DFT results

formula; symmetry; case; experimental value; theory; average volume per atom [A^3/atom]
FePd₄Cu₃; C2/m; -; -; r2SCAN; 14
AuLiCuPSe₄; I4̄; +1.5% [001] uniaxial strain; -; r2SCAN+SOC; 22
MgTiN2; I41/amd; -; -; r2SCAN; 10
CuAl2AsSe2; I-4m2; -; -; r2SCAN; 22
MgIr2O6; P-421m; -; -; PBEsol; 11
Fr₂AgAlI₆; Fm3̄m; -; -; r2SCAN+rVV10; 39
LaGaAs2; Pnma; -; -; HSE06; 25
Al₃Se₂S; C2/c; -; -; r2SCAN; 19
MnP-type NiSi; Pnma; -; volume = 12.09 Å³/atom (diffraction); r2SCAN; 12
CaPtGa5; P4/mmm; -; -; r2SCAN; 19
Zr₂InSn; P4/mmm; -; -; SG4; 21
Mn₃Co; I4/mmm; -; -; PBEsol; 10
La₂Ir₇; R3̄m; -; -; r2SCAN; 18
GeSnSTe; C2/m; -; -; r2SCAN; 26
Li2ZnSiSe4; I-4; -; -; PBEsol; 22
ScRh₂PtB; P4/mmm; -; -; r2SCAN; 14
SrSeO₄; Cmce; -; SrSeO4 (P21/c): volume = 14.52 Å³/atom (diffraction); r2SCAN; 16
ScFeGe₃; Pbcm; -; -; r2SCAN; 17
GaAl₂B₂Sb₅; R3m; R3m-ordered, unlike-pair fraction 40%; -; r2SCAN; 25
Cd₅S₃Se₂; I4̄m2; +2% [001] uniaxial strain; -; HSE06; 27
MgTiTa₂N₄; P3̄m1; -; -; r2SCAN; 10
FeCo₂Rh₃; Cmmm; -; -; r2SCAN; 13
LiTa3Ir4Sb4; I-42m; -; -; r2SCAN; 20
Tl₃In₅S₄; P3m1; -; -; PET-MAD-S 1.6 (machine-learned potential); 27
TaPtGe; P2₁/m; -; -; MS-PBEl; 16
D03 Fe₃Ge; -; -; Fe3Ge (P63/mmc): volume = 12.21 Å³/atom (diffraction); r2SCAN; 12
Rb₂HgZn₂GeTe₆; C2/c; -; -; r2SCAN+rVV10; 35
RbInSe; Cmcm; +2% uniaxial strain along [010]; -; vdW-DF2; 40
VPt; P4/mmm; -; volume = 14.08 Å³/atom (diffraction); PET-OMat-S (machine-learned potential); 14
CaY₂ZrO₆; R3; -; -; r2SCAN; 14
CdLaAuGa; F4̄3m; -; -; PET-OMat-S (machine-learned potential); 23
CH4Bi2O; P-421m; at 3 GPa; -; r2SCAN+rVV10; 18